Task: estimate the r2SCAN result for ErCuGe [P6$_{3}$mc].
Answer: ΔH$_{f}$ -0.77 eV atom⁻¹

Task: estimate the r2SCAN+rVV10 result for C$_{13}$H$_{7}$Cl$_{2}$FO$_{2}$ [P2$_{1}$].
Answer: splitting of the top two valence bands 0.06 eV

Q: What does r2SCAN+rVV10 give for Tl2CdSnCl6 [R-3]?
A: The distance to the convex hull is 49 meV/atom, the E$_{coh}$ is 3.00 eV atom⁻¹, the volumetric mass density is 4.89 g/cc and the formation energy E$_{f}$ calculated with spin–orbit coupling (SOC) is -1.217 eV atom⁻¹.

Task: estimate the r2SCAN result for Y$_{3}$CoAlS$_{7}$ [P6$_{3}$].
Answer: avg. Bader charge (Y) 2.06 e, avg. Bader charge (Co) 0.94 e, avg. Bader charge (Al) 2.36 e and avg. Bader charge (S) -1.35 e

Q: What does r2SCAN+rVV10 give for C$_{2}$H$_{3}$BF$_{4}$LiN [P2$_{1}$/c]?
A: The average atomic basin volume of lithium from Bader analysis is 3.1 Å^3, the average atomic basin volume of boron from Bader analysis is 1.0 Å^3, the average atomic basin volume of carbon from Bader analysis is 9.5 Å^3, the average atomic basin volume of nitrogen from Bader analysis is 22.9 Å^3, the average atomic basin volume of hydrogen from Bader analysis is 6.0 Å^3 and the average atomic basin volume of fluorine from Bader analysis is 15.9 Å^3.

Task: estimate the M05 result for TlInP$_{2}$S$_{6}$ [P2$_{1}$].
Answer: calculated direct band gap 3.645 eV

Task: estimate the r2SCAN+U result for Ca$_{3}$NiTiO$_{6}$ [R-3c].
Answer: valence band effective density of states N$_{v}$ at 300 K 1e+21 per cm³, energy offset ΔE to the next same-spin valence band 0.00 eV and energy distance to the opposite-spin VBM 0.05 eV

Q: What does DD-RSH-CAM give for interstitial H in RbTiO(PO4) [Pna21]?
A: The (+/0) defect level above the top of the valence band is 4.72 eV.

Task: estimate the PBEsol result for Ba$_{2}$Cu$_{3}$S$_{5}$ [Cmmm].
Answer: lowest zone-centre optic mode frequency (negative when imaginary) 33.53 cm-1

Q: What does r2SCAN+rVV10 give for BeGeN$_{2}$ [P-4m2] (temperature: 300)?
A: The lattice thermal conductivity along the most conductive direction at 300 K (BTE, r2SCAN) is 147.88 W/m-K, the isotope-pure κ$_{ph}$ at T = 300 K, averaged over directions (BTE, r2SCAN) is 171.00 W/m-K, the 4-phonon to total scattering rate ratio for heat-carrying modes (phonon BTE, r2SCAN, 300 K) is 2.0 %, the phonon mean free path at 50% cumulative lattice thermal conductivity at 300 K (BTE, r2SCAN) is 150.6 nm, the κ$_{ph}$,a (300 K, r2SCAN BTE) is 147.88 W/m-K and the lattice thermal conductivity along the b axis at 300 K (BTE, r2SCAN) is 147.88 W/m-K.

Q: What does optB86b-vdW give for ScNb$_{2}$Si [P4/mmm] (at the lattice parameters of ScNb$_{2}$Al)?
A: The mean density of states in a window of roughly ±0.2 eV centred on E$_{F}$ is 0.867 states/eV per atom.

Q: What does LDA give for 2H-MoSe$_{2}$ [P6$_{3}$/mmc] (remark: of the electrons alone, at long wavelengths)?
A: The refraction index is 3.76 and the birefringence magnitude is 1.13.
Measurements on it find a refractive index of 3.26 (2H, at 400 nm, Kramers-Kronig reflectivity) and a size of the birefringence of 1.44 (layered, uniaxial, at 1550 nm, optically negative, spectroscopic ellipsometry).

Q: What does r2SCAN+U give for AgCd$_{2}$CoF$_{8}$ [Cmmm]?
A: The magnetization M is 0.00 Bohr magnetons per atom.

Q: What does r2SCAN give for Mg$_{2}$Ag$_{5}$Al$_{3}$ [C2/m]?
A: The λ$_{dip}$ (reflectance) is 650 nm and the reflectance R(λ$_{dip}$) is 68 %.

Q: What does PET-OMat-S+D3(BJ) (machine-learned potential) give for ZrO2 [Pnma]?
A: The κ$_{l}$,avg (300 K) is 12.01 W/m-K and the average lattice thermal conductivity of the isotopically pure crystal at 300 K is 12.15 W/m-K.
When ZrO2 (phase not stated) is measured, the thermal conductivity is 0.0209 W/(cm K).

Task: estimate the r2SCAN+U result for clinopyroxene CaFeGe$_{2}$O$_{6}$.
Answer: ΔH$_{f}$ -2.21 eV atom⁻¹

Q: What does r2SCAN give for Sc$_{5}$Ni$_{4}$Si$_{6}$ [Immm]?
A: The unscreened free-electron (Drude) plasma energy is 2.05 eV, the lowest bare plasma energy over all polarisations is 1.29 eV, the ħω of the lowest plasmon is 17.42 eV, the α$_{s}$ (opaque sample) is 49 %, the luminous transmittance T$_{lum}$ for a 10 nm thin film is 23 % and the spectral width of the hyperbolic regime is 0.00 eV.

Task: estimate the r2SCAN+rVV10 result for Cs2CePd3S6 [Fmmm].
Answer: occupied Pd 4d band centre relative to the VBM -2.48 eV, sulfur 3p occupation number per atom 4.6 and occupied S 3p band centre relative to the VBM -2.38 eV

Task: estimate the r2SCAN+rVV10 with HSE06 band edges result for tetragonal MgH$_{2}$(110) with an orthorhombic YCuS$_{2}$(100) overlayer.
Answer: valence band offset ΔE$_{v}$ (positive if lower in MgH$_{2}$) 1.32 eV and conduction band offset ΔE$_{c}$ (positive if lower in MgH$_{2}$) -0.904 eV

Q: What does r2SCAN give for Ni$_{3}$Pt [Pmmm]?
A: The shear modulus G is 92.3 GPa, the elastic modulus (E) is 243 GPa, the Poisson's ratio is 0.32, the volumetric mass density is 12.9 g/cc, the bulk modulus (K) is 223 GPa and the universal elastic anisotropy index is 0.60.

Task: estimate the r2SCAN+rVV10 with HSE06 band edges result for an Al$_\text{As}$ center in As$_{2}$Se$_{3}$ [P-1] (2i Wyckoff site with reduced coordinates (0.39, 0.69, 0.67)) (remark: further charges may be stable).
Answer: (0/-) defect level above the top of the valence band 1.06 eV, (0/-) defect level below the bottom of the conduction band 0.84 eV, (-/2-) defect level above the top of the valence band 1.50 eV and (-/2-) defect level below the bottom of the conduction band 0.40 eV

Q: What does r2SCAN give for Sr$_{2}$Cu(PO$_{4}$)$_{2}$(20-1) surface [C2/m] (outermost layer Sr, subsurface O, from the bulk band edges)?
A: The CBM depth below vacuum is 3.05 eV.

Task: estimate the r2SCAN result for CsAg2Hg2F7 [I4/mmm].
Answer: Drude plasma frequency 0.26 eV, RMS Fermi velocity 1.61 ×10⁵ m/s, lowest free-carrier plasma energy 0.24 eV and largest principal plasma frequency 0.27 eV

Task: estimate the G0W0 with spin-orbit coupling result for Ag$_{2}$HgSiSe$_{2}$S$_{2}$ [C2].
Answer: calculated bandgap 1.46 eV

Q: What does HSE06 give for Ra2FeSbO6 [Fm-3m]?
A: The magnitude of the largest Fe magnetic moment within atomic spheres is 4.08 μB.

Q: What does r2SCAN+rVV10 with HSE06 band edges give for Pm-3n W(111) on P-1 Fe3Al2Si3(001) (remark: this method failed a lab check: a barrier's change between two metals on one substrate)?
A: The Schottky barrier to the conduction band is 0.812 eV and the Schottky barrier to the valence band is 0.193 eV.

Q: What does r2SCAN with spin–orbit coupling give for Ir$_{2}$Se$_{3}$ [R-3c] (remark: The undoped crystal's own electrons and holes change the coefficient by 10 μV/K or more up to 10¹⁸ per cm³ at 600 K and up to 10¹⁹ at 900 K, and the second set's often at heavier doping and lower temperature too. Those values hang on the gap, and on giving electrons and holes the same relaxation time. r2SCAN usually makes a gap too narrow. HSE06 gives these bands a gap of 1.07 eV)?
A: The undoped Seebeck coefficient at 300 K in the density-of-states scattering model is 853 μV/K, the undoped Seebeck coefficient at 600 K in the density-of-states scattering model is 399 μV/K and the undoped Seebeck coefficient at 900 K in the density-of-states scattering model is 239 μV/K.

Q: What does r2SCAN+D3(BJ) give for 27R-SiC (uniaxial strain ε = +2% along [0001])?
A: The calculated bandgap is 2.30 eV.
Experimentally, unstrained SiC (phase not stated) has a band gap of 2.86 eV (298 K, one of two polymorphs).

Q: What does r2SCAN give for Sr$_{3}$Pd$_{4}$Al$_{4}$ [Immm]?
A: The bulk elastic modulus is 75 GPa.

Q: What does r2SCAN give for Mg$_{2}$RhZn$_{3}$ [R-3m]?
A: The bulk elastic modulus is 101 GPa.

Task: estimate the r2SCAN result for GaCrV3Se8 [R3m].
Answer: distance to the convex hull 0.0 meV/atom, E$_{coh}$ 4.03 eV atom⁻¹ and volumetric mass density 5.43 g/cc

Task: estimate the r2SCAN result for AsP2O7 [P1] (remark: without LO-TO splitting).
Answer: maximum zone-center phonon frequency (no LO-TO splitting) 1305 cm-1